Simulation summary

crystal  space group  method  result  experiment
B2 TiOs  Pm-3m  DFT (PBE)  cell volume per atom 14.8 Å3/atom  volume = 14.61 Å³/atom (diffraction)
ErHf2B6  P6/mmm, hexagonal  DFT (PBE)  rigidity modulus 219.7 GPa; Young's modulus E 495 GPa  -
RbLa2CuS6  Imm2, orthorhombic  hybrid DFT (HSE06)  calculated direct band gap 1.74 eV  -
Sc2ON  P4/mmm, tetragonal  DFT (r2SCAN)  mass per unit volume 4.48 g/cc; formation energy ΔEcp relative to the most competing phases 24 meV atom⁻¹; cohesive energy 6.66 eV/atom; DOS at the Fermi level 0.26 per eV per atom  -